When C₆H₈MnN₂O₄S (space group #63) is calculated with r2SCAN+rVV10, the closest N–H contact distance is 1.02 Å, the closest H–C contact distance is 1.08 Å, the NN C–C separation is 1.39 Å, the closest O–S contact distance is 1.48 Å and the closest Mn–O contact distance is 2.10 Å. Experiment gives SrMoO4 (scheelite, I41/a) a bulk modulus of 71 GPa (powder, 300 K, high-pressure x-ray diffraction). When SrMoO₄ (space group #14) is calculated with r2SCAN meta-GGA, the rate of change of the band gap with pressure is 0.0 meV/GPa, the computed ∂Eg/∂(ln V) is 0.00 eV, the computed direct-gap volume deformation potential aV is 0.28 eV and the bulk modulus B is 54.9 GPa. When electrons in Ca2Nb2O7 (space group Cmc21) is calculated with r2SCAN + spin-orbit coupling, the Seebeck coefficient at 300 K and a carrier concentration of 1e+18 cm⁻³ is -627 μV/K, the Seebeck coefficient at 300 K and a carrier concentration of 1e+19 cm⁻³ is -429 μV/K, the Seebeck coefficient at 300 K and a carrier concentration of 1e+20 cm⁻³ is -238 μV/K and the Seebeck coefficient at 300 K and a carrier concentration of 1e+21 cm⁻³ is -81 μV/K. We ran EAM (force field) on Pt₂Ag₅Au₅ (space group #47) (+2% uniaxial strain along [010]) and found that its E_strain is 1.185 meV per atom and its uniaxial stress (tension positive) is 1.159 GPa.